First-principles data

[DFT (r2SCAN)] Mn₂Sn (space group P6₃/mmc): largest atomic moment = 4.04 μB, magnetisation = 0.00 T, size of the spin polarisation at Fermi level = 0.00 %, lead of parallel spins over the best other order = -49 meV per magnetic atom; vs expt.: saturation magnetisation = 0.59 T (at liquid air temperature)
[DFT (r2SCAN)] ScRuMoO₆ (space group P4̄2₁m) (remark: the magnetic order is undecided): largest atomic moment = 0.90 μB, magnetisation = 0.12 T, size of the spin polarisation at Fermi level = 98 %, lead of parallel spins over the best other order = 0.0 meV per magnetic atom
[r2SCAN+U] Sr₃Ti₅O₁₂ (space group Ia3̄d) (remark: the magnetic order is undecided): largest atomic moment = 0.69 μB, magnetisation = 0.00 T, lead of parallel spins over the best other order = 0.0 meV per magnetic atom
[DFT (r2SCAN)] CaFe8As25 (space group Pm-3): largest atomic moment = 1.16 μB, magnetisation = 0.00 T, size of the spin polarisation at Fermi level = 0.00 %, lead of parallel spins over the best other order = -16.1 meV per magnetic atom
[r2SCAN+U] Sr₁₆Cr₇SnW₈O₄₈ (space group R3): largest atomic moment = 2.40 μB, magnetisation = 0.17 T, lead of parallel spins over the best other order = -83 meV per magnetic atom
[hybrid DFT (HSE06)] ZnCoF₆ (space group R3̄): largest atomic moment = 3.51 μB, magnetisation = 0.00 T, lead of parallel spins over the best other order = -9 meV per magnetic atom
[DFT (r2SCAN)] Cu₄O₃ (space group I4₁/amd): largest atomic moment = 0.57 μB, magnetisation = 0.00 T, lead of parallel spins over the best other order = -30.1 meV per magnetic atom; vs expt.: ordered moment = 0.46 μB (single crystal, for Cu, single-crystal neutron diffraction)
[DFT (r2SCAN)] Mn₃Ga₄Ge₂ (space group C2): largest atomic moment = 3.33 μB, magnetisation = 0.00 T, size of the spin polarisation at Fermi level = 0.00 %, lead of parallel spins over the best other order = -116 meV per magnetic atom